Task: estimate the r2SCAN meta-GGA result for ordered ZrVSn₀.₅Si₀.₅ in P4mm, No. 99.
Answer: electronic density of states at the Fermi level N(E_F) 0.45 per eV per atom

Q: What does r2SCAN meta-GGA give for Ti₃PtAl₂C in Fd3̄m, No. 227?
A: The formation energy from the elements is -1.0 eV atom⁻¹.

Task: estimate the r2SCAN meta-GGA result for Ag9ZnIn2 in P4/mmm.
Answer: ω_p (E ∥ a) 8.0 eV and ħω_p,c 7.0 eV

Task: estimate the r2SCAN meta-GGA result for V₇Co in I4/mmm, No. 139.
Answer: Curie transition temperature 117 K, molecular-field ordering temperature 152 K, Θ_CW 148 K and magnon band width 138 meV

Q: What does r2SCAN meta-GGA give for La8CoNiRh2 in Cmmm?
A: The electronic density of states at the Fermi level N(E_F) is 0.82 per eV per atom.

Task: estimate the r2SCAN with HSE06 band edges result for a native O interstitial in Sn₂O(SO₄) in P4̄2₁c, No. 114 (under the most favorable growth conditions for the defect).
Answer: energy of formation for net charge -1 with the electron chemical potential at the VBM 3.53 eV and energy of formation for net charge -2 with the electron chemical potential at the VBM 5.86 eV

Q: What does HSE06 + SOC give for the junction between GaP and Ge, strained to GaAs₀.₅P₀.₅ (110) (remark: this method failed a lab check: barrier for electrons)?
A: The conduction band step from the first layer to the second layer is -0.412 eV.
In the lab, the interface of Ge with GaP shows a conduction band offset of 0.77 eV (GaP's edge is the higher, (110) face, amorphous Ge on GaP(110), photoemission).

Task: estimate the r2SCAN+U result for ordered Ba₀.₂₅Sr₀.₇₅CoO₃ (011̄) in P1, No. 1 (BaSr-terminated, with 2 O beneath, from the bulk band edges).
Answer: CBM depth below vacuum 2.7 eV

Task: estimate the PET-OMAD-S (machine-learned potential) result for chalcopyrite CuAlSe₂ in I4̄2d, No. 122.
Answer: V/N 21 Å3/atom
Experiment gives it a volume of 21.54 Å³/atom (diffraction).

Task: estimate the r2SCAN meta-GGA result for Heusler CuAuZn₂ in Fm3̄m, No. 225.
Answer: peak center of the strongest Raman line 156 cm⁻¹

Task: estimate the HSE06 hybrid DFT result for MgZn₂O₃ in Cc, No. 9.
Answer: calculated smallest direct gap 3.26 eV and calculated band gap including spin-orbit coupling 3.26 eV
As measured, MgZn2O3 (alloy, P63mc) has a band gap of 3.99 eV (film, optical transmission).

Q: What does r2SCAN-L give for Ti₆IrBi in Pm3̄, No. 200?
A: The calculated bandgap energy is 0.0 eV.

Q: What does r2SCAN+rVV10 give for ZnS(101̄0) [P6₃mc] [4H polytype] on BaTiO₃(100) [P4mm]?
A: The work of separation per unit area is 0.858 J/m², the shortest interfacial contact distance is 1.90 Å and the interface dipole is 2.41 eV.

Q: What does r2SCAN meta-GGA give for Ti₃Cu₄Si₆ in I4/mmm, No. 139?
A: The R at λ = 450 nm is 51 %, the R at λ = 550 nm is 54 %, the R at λ = 633 nm is 54 % and the R at λ = 650 nm is 54 %.

Task: estimate the r2SCAN meta-GGA result for Ta₄CSe₅ in C2/m, No. 12.
Answer: density of states at the Fermi energy including spin-orbit interaction 0.21 per eV per atom

Q: What does r2SCAN meta-GGA give for LaPt₄Cu (303̄1) in P6̄m2, No. 187?
A: The surface formation energy is 1.6 J/m².

Task: estimate the r2SCAN meta-GGA result for Y₃GaO in Cmcm, No. 63.
Answer: d_NN(Y–O) 2.44 Å and d_NN(Y–Ga) 3.00 Å

Q: What does the Boltzmann equation for a metal (on r2SCAN's electron-phonon coupling, with PBEsol's spin-orbit correction) give for HfTiN in Cmmm, No. 65?
A: The electron λ_mfp (300 K, r2SCAN, any SOC correction applied) is 5.1 nm, the intrinsic (phonon-limited) resistivity ρ at 300 K is 31.92 μΩ·cm, the r2SCAN square-wire resistivity ρ (w = 8 nm, T = 300 K, any SOC correction included) is 23.0 μΩ·cm, the τ_Drude (300 K, r2SCAN, SOC-corrected where applicable) is 11.1 fs, the resistivity anisotropy ρ_max/ρ_min (r2SCAN, with any spin-orbit correction) is 3.15 and the lowest principal value of ρ_e-ph at 300 K from r2SCAN with any correction for spin-orbit interaction is 17.45 μΩ·cm.

Task: estimate the r2SCAN meta-GGA result for La₃Pt₄Al₇ in C2/m, No. 12.
Answer: L* (CIELAB colour) 81, CIELAB a* -1, CIELAB b* 7 and C*_ab 7

Q: What does r2SCAN meta-GGA give for Cd₂HgSe₂Te in P3m1, No. 156?
A: The lowest q = 0 optical phonon frequency ν_opt (minus sign if imaginary) is 20.93 cm⁻¹, the directionally averaged lattice thermal conductivity κ_L at 300 K is 1.378 W/(m K), the κ_L perpendicular to c at 300 K is 1.486 W/(m K), the κ_ph ∥ c at 300 K is 1.164 W/(m K) and the mean phonon thermal conductivity κ_ph at 300 K, excluding phonon-isotope scattering is 1.386 W/(m K).

Task: estimate the r2SCAN meta-GGA result for famatinite Cu₃SbS₄.
Answer: phonon band center 185 cm⁻¹, Debye temperature θ_D from the average phonon frequency 355 K, width of the largest phonon bandgap 77 cm⁻¹, zero-point energy 34.4 meV atom⁻¹ and specific heat at constant volume at 298 K 0.418 J/g·K

Task: estimate the r2SCAN+U+rVV10 result for V3SCl7 in Cm.
Answer: d_NN(V–S) 2.33 Å and d_NN(V–Cl) 2.36 Å

Q: What does r2SCAN meta-GGA give for Sr₄Co₃O₁₀ in P2₁/c, No. 14 (remark: the magnetic order is undecided)?
A: The net magnetization is 0.2 μB per atom.

Task: estimate the r2SCAN+rVV10 result for diaspore (AlO(OH)) in Pnma, No. 62.
Answer: V/N 7 Å3/atom
Measurements on AlO(OH) (Pnma) find a volume of 7.38 Å³/atom (diffraction).

Task: estimate the r2SCAN meta-GGA result for PbLa₂ZnS₅ in I4/mcm, No. 140.
Answer: mass per unit volume 5.56 g/cm³, energy above the lowest-energy combination of other phases 98 meV atom⁻¹ and cohesion energy 4.65 eV atom⁻¹

Q: What does r2SCAN meta-GGA give for SrPdIn₂Ge in I4mm, No. 107?
A: The per-atom electron population of the occupied Ge(4s) states is 1.5, the centre of gravity of the occupied Ge 4s states with respect to the Fermi energy is -8.34 eV, the per-atom electron population of the occupied Ge(4p) states is 3.2 and the centre of gravity of the occupied Ge 4p states with respect to the Fermi energy is -2.55 eV.

Q: What does r2SCAN meta-GGA give for the (110) surface of B2 ScPt in Pm-3m (ending in ScPt over ScPt)?
A: The average surface stress (f_xx + f_yy)/2 (positive in tension) is 2.2 N/m.

Task: estimate the r2SCAN meta-GGA result for BaNbF₇ in Pa3̄, No. 205.
Answer: mean Bader effective charge Q_B of Ba 1.79 e, mean Bader effective charge Q_B of Nb 3.15 e and mean Bader effective charge Q_B of F -0.71 e

Task: estimate the r2SCAN+U result for thortveitite-type Mn₂As₂O₇.
Answer: bandgap pressure coefficient α_P -6.7 meV/GPa, calculated band-gap deformation potential dE_g/d ln V 0.73 eV, calculated volume deformation potential of the minimum direct band gap 0.73 eV, d(log moment)/d(log volume) 0.08 and bulk modulus (K) 109 GPa

Q: What does r2SCAN+rVV10 give for C₂₁H₁₉P in P1, No. 1?
A: The electron effective mass for density of states calculations is 4.2 m_e, the N_C (300 K) is 2.2e+20 per cm³, the energy separation between the two lowest conduction bands is 0.51 eV, the hole eff. mass is 3.1 m_e, the hole DOS mass m_dh is 5.3 m_e and the effective DOS N_v (T = 300 K) is 3e+20 per cm³.

Q: What does HSE06 hybrid DFT give for a neutral native Te interstitial in ordered Hg₀.₂₅Zn₀.₇₅Te in Pmm2, No. 25 (32-atom cell, chemical potentials of the pure elements) (remark: doubtful: it includes the strain energy of another functional's geometry)?
A: The E_form is 2.4 eV.

Task: estimate the r2SCAN meta-GGA result for Mn20Al3C6 in Fm-3m.
Answer: mass per unit volume 6.68 g/cm³, energy above the lowest-energy combination of other phases 104 meV atom⁻¹, cohesion energy 4.20 eV atom⁻¹ and N(E_F) 0.60 per eV per atom